Calculations on Ca3Ir4Ge4 in I-43m, no. 217 with PBEsol + spin-orbit coupling yield a superconducting gap of 0.48 meV, a gap spread of 20 %, a London penetration depth of 130 nm, a coherence length of 51 nm, a Sommerfeld coefficient with phonon enhancement of 32 mJ/(K² mol of formula units) and a states of both spins at Fermi level of 0.73 per eV per atom. As measured, Ca3Ir4Ge4 (I-43m) has a Sommerfeld coefficient of 25 mJ/(mol K²) (roughly, at low temperatures, from the heat capacity, on a polycrystal).
Calculations on Ca2Cu6P5 in I4/mmm with r²SCAN yield a superconducting gap of 0.10 meV, a gap spread of 210 %, a London penetration depth of 79 nm, a coherence length of 760 nm, a Sommerfeld coefficient with phonon enhancement of 8.0 mJ/(K² mol of formula units) and a states of both spins at Fermi level of 0.17 per eV per atom. Measurements on it find a Sommerfeld coefficient of 5.64 mJ/(mol K²) (from 1.8 to 10 K, from the heat capacity, on a polycrystal).
Calculations on Heusler Ni2ZrAl with r²SCAN yield a superconducting gap of 1.1 meV, a gap spread of 43 %, a London penetration depth of 62 nm, a coherence length of 37 nm, a Sommerfeld coefficient with phonon enhancement of 15 mJ/(K² mol of formula units) and a states of both spins at Fermi level of 0.76 per eV per atom. In the lab, Ni2ZrAl (Fm-3m) shows a Sommerfeld coefficient of 13.668 mJ/(mol K²) (Heusler).
With PBEsol + spin-orbit coupling, we obtain for CaBi2 in Cmcm, no. 63 a superconducting gap of 0.12 meV, a London penetration depth of 74 nm, a coherence length of 650 nm, a Sommerfeld coefficient with phonon enhancement of 4.4 mJ/(K² mol of formula units), a states of both spins at Fermi level of 0.40 per eV per atom and a plasma energy of 3.3 eV. Experiment gives it a Sommerfeld coefficient of 4.11 mJ/(mol K²) (after taking off 0.5 for impurity phases, from 0.9 to 1.8 K, from the heat capacity, on a single crystal).
Calculations on SnTaS2 in P6_3/mmc, no. 194 with PBEsol + spin-orbit coupling yield a superconducting gap of 0.14 meV, a gap spread of 120 %, a London penetration depth of 55 nm, a coherence length of 660 nm, a Sommerfeld coefficient with phonon enhancement of 4.7 mJ/(K² mol of formula units) and a states of both spins at Fermi level of 0.33 per eV per atom. In experiments on it, the Sommerfeld coefficient is 4.44 mJ/(mol K²) (at a low temperature, from the heat capacity, on a single crystal).
With r²SCAN, we obtain for niobium diboride in I4_1/amd, no. 141 a superconducting gap of 1.4 meV, a gap spread of 29 %, a London penetration depth of 31 nm, a coherence length of 74 nm, a Sommerfeld coefficient with phonon enhancement of 3.9 mJ/(K² mol of formula units) and a states of both spins at Fermi level of 0.33 per eV per atom. Experimentally, NbB2 (P6/mmm) has a Sommerfeld coefficient of 2.361 mJ/(mol K²).
Calculations on yttrium nickel borocarbide in I4/mmm, no. 139 with r²SCAN yield a superconducting gap of 1.4 meV, a gap spread of 120 %, a London penetration depth of 55 nm, a coherence length of 34 nm, a Sommerfeld coefficient with phonon enhancement of 16 mJ/(K² mol of formula units) and a states of both spins at Fermi level of 0.64 per eV per atom. In experiments on it, the Sommerfeld coefficient is 19.68 mJ/(mol K²) (at low temperatures, by heat capacity in 9 T, on a polycrystal).